First-principles data

## BaGaPO (P3m1, #156)
r2SCAN shifted to the HSE06 gap results
calculated absorption onset relative to the band gap: 0.06 eV
direct absorption onset at α = 10 μm⁻¹: 2.74 eV
α_dir(589 nm): 0.00 per μm
ideal solar cell efficiency η (thickness L = 0.5 μm, direct absorption): 12.9 %

## In2PbFeCl6 (R-3, #148)
HSE06 hybrid DFT results
maximum spin magnetic moment on a single atom: 3.645 μ_B

## Ca2Ta2O6F (Fd-3m, #227)
r2SCAN meta-GGA results
bulk modulus (K): 152 GPa

## LuSi (Cmcm, #63)
B3LYP results
lattice parameter a: 4.193 Å
lattice constant b: 10.368 Å
lattice parameter c: 3.794 Å
expt.: a = 4.15, c = 3.75 Å (on the paper's own axes)

## CuAlGeSe4 (I-4, #82)
r2SCAN meta-GGA results
remark: signs depend on the cell's orientation
electronic part of the linear electro-optic coefficient r63: -2.54 pm/V
electronic part of the linear electro-optic coefficient r41: -2.68 pm/V
electronic part of the linear electro-optic coefficient r51: -0.14 pm/V
electronic part of the linear electro-optic coefficient r13: -0.14 pm/V

## CuSbAs2 (I-42d, #122)
r2SCAN+rVV10 results
remark: without LO-TO splitting
maximum zone-center phonon frequency (no LO-TO splitting): 236 cm^-1

## monoclinic HgCdO2 (100) with a hexagonal TaSi2 (10-10) overlayer
r2SCAN+rVV10 results
remark: this method failed a lab check: work of separation
interfacial work of separation: 3.25 J/m²

## Sr3Pd3Si (P-1, #2), neutral Va_Si center, 28-atom supercell, referenced to the pure elements
DFT (PBEsol) results
defect formation energy: 2.05 eV

## CsKAuSb (Ama2)
N12-SX results
calculated band-gap energy: 1.74 eV

## La4CuAg (P4/mmm, #123)
r2SCAN meta-GGA results
elastic stiffness C11: 67.6 GPa
elastic stiffness C12: 23.8 GPa
elastic stiffness C13: 27.8 GPa
elastic stiffness C33: 57.7 GPa
elastic stiffness C44: 23.5 GPa
elastic stiffness C66: 16.6 GPa

## TaSi5Ge6 (C222)
r2SCAN meta-GGA results
volume per atom: 22.1 Å3/atom

## Al25Hf12.5O62.5 glass, Ru_Al center, mean across sites
HSE06 hybrid DFT results
remark: this method missed its lab check; a learned potential made the glass
vertical trap level above the valence band edge for q = -1 → 0: 2.27 eV
vertical CTL (-1 → 0) depth from the CBM: 3.46 eV

## ScPtGa2(010) (Cmcm, #63), top layer Pt, then 2 Ga
r2SCAN meta-GGA results
Δz of surface Pt (positive away from the slab center): -0.32 Å

## CaY3Co8P8 (P4/mmm, #123)
r2SCAN meta-GGA results
DOS at EF: 0.37 per eV per atom

## L12 TiPd3, (111) biaxial strain, ε = -1.2%
MEAM (force field) results
volume per atom: 14.7 Å3/atom
expt.: unstrained TiPd3 (Pm-3m): volume 13.94 Å³/atom (diffraction)

## monoclinic ZrO2 (P21/c, #14), Y_Zr-N_O
HSE06 hybrid DFT results
metastable charge-state transition level (0/−) referenced to the VBM: 2.25 eV
metastable charge-state transition level (0/−) under the CBM: 2.95 eV
metastable charge-state transition level (−/2−) referenced to the VBM: 1.85 eV
metastable charge-state transition level (−/2−) under the CBM: 3.36 eV